Q: What does r²SCAN give for NaNbN2 (No. 166)?
A: The volume is 11.9 Å³/atom.

Q: What does PBE give for rock-salt vanadium mononitride?
A: The D(E) averaged from about 0.2 eV below to about 0.2 eV above E_F is 0.810 states/eV per atom.

Q: What does PBEsol give for rhombohedral sodium azide (under an applied pressure of 3 GPa)?
A: The C11 is 47.61 GPa, the C12 is 26.14 GPa, the C13 is 35.75 GPa, the C33 is 132.7 GPa and the C44 is -17.08 GPa.

Measurements on unstrained BiTeCl (polar hexagonal layered, P63mc) find a band gap of 0.7 eV (optical spectroscopy).
Q: What does GW (G0W0 from PBE) give for bismuth telluride chloride (No. 186) (+4.5% equibiaxial strain in (0001), other strain components zero)?
A: The calculated band-gap energy is 1.55 eV.

Measurements on Fe2CoGa (Fm-3m) find a volume of 11.99 Å³/atom (diffraction).
Q: What does r²SCAN give for inverse Heusler Fe2CoGa?
A: The volume is 11.8 Å³/atom.

Task: estimate the PET-MAD-S 1.6 (machine-learned potential) result for MgGeN2 (P3m1) (remark: without LO-TO splitting).
Answer: highest-frequency Γ mode without LO–TO splitting 851 cm-1

Q: What does r2SCAN+rVV10 give for NaNb2Se4 (No. 58)?
A: The crystal density is 5.50 g/cm^3, the E_coh is 4.79 eV atom⁻¹ and the total density of states (TDOS) at E_F is 0.50 per eV per atom.

Experiment gives Pb4SeBr6 (Imm2) a density of 6.886 g/cm³ (orthorhombic, X-ray density).
Q: What does r²SCAN give for Pb4SeBr6 (No. 44)?
A: The crystal density is 6.60 g/cm^3, the energy above the lowest-energy combination of other phases is 24 meV/atom and the E_coh is 2.95 eV atom⁻¹.

Task: estimate the r²SCAN result for Hg2Zr5N4 (No. 164).
Answer: magnetization M 0.00 μB per atom

Task: estimate the r²SCAN result for the (11-20) surface of RuPdSi4 (R-3m) (4.0 Å film) (remark: doubtful: it includes the strain energy of another functional's geometry).
Answer: surface energy γ 1.17 J m⁻²

Task: estimate the r2SCAN+rVV10 result for CsVSe2 (No. 2).
Answer: crystal density 4.30 g/cm^3, energy above the lowest-energy combination of other phases 52 meV/atom and E_coh 3.97 eV atom⁻¹

Q: What does optB86b-vdW give for NH4Cl3 (Pnma)?
A: The magnetization M is 0.00 μB per atom.

Task: estimate the r2SCAN+rVV10 result for Tl2CuF4 (No. 139).
Answer: formation energy from the elements -1.91 eV atom⁻¹

Q: What does r²SCAN give for ScFe4P2 (P42/mnm)?
A: The formation energy from the elements is -0.61 eV atom⁻¹.

Q: What does PBEsol give for Ra2BaUO6 (No. 14)?
A: The volume is 18.7 Å³/atom.

Q: What does r²SCAN give for NiBeSi (No. 216)?
A: The magnetization M is 0.00 μB per atom.

Task: estimate the Boltzmann equation in PET-MAD, on a structure that the potential relaxed and DFT didn't result for Na2LiCu3N2 (No. 12) (temperature: 300).
Answer: coherence fraction κ_C/κ_L at 300 K (MLIP, BTE) 11 %, fractional four-phonon scattering rate Γ_4/Γ_tot of heat-carrying phonons at 300 K from the Boltzmann transport equation (BTE) using an ML interatomic potential 17 % and κ-weighted median phonon MFP (MLIP, BTE, 300 K) 7.7 nm

Q: What does r²SCAN give for TbAgPo2 (No. 19)?
A: The formation energy from the elements is -0.83 eV atom⁻¹.

In experiments on NaAlSi3O8 (P-1), the size of the birefringence is 0.008 (albite, single crystal, at 589 nm, maximum birefringence) and the refractive index is 1.53 (albite, at 589 nm, average index).
Q: What does HSE06, of the electrons alone, at long wavelengths give for albite (NaAlSi3O8)?
A: The optical birefringence is 0.012 and the refr. index is 1.511.

Q: What does r²SCAN give for LaAlTeO6 (P312)?
A: The volume is 13.0 Å³/atom.

Task: estimate the r²SCAN result for Ra2CuZn (No. 160).
Answer: calculated band-gap energy 0.00 eV

Q: What does r2SCAN+rVV10 give for CsKNi3As3 (No. 38)?
A: The crystal density is 5.26 g/cm^3, the E_coh is 3.61 eV atom⁻¹ and the total density of states (TDOS) at E_F is 0.60 per eV per atom.

Task: estimate the r²SCAN result for BaCl2·2H2O (No. 14).
Answer: magnetization M 0.00 μB per atom

Q: What does r2SCAN+rVV10 give for Sr2BiH (No. 129)?
A: The crystal density is 5.76 g/cm^3 and the E_coh is 3.20 eV atom⁻¹.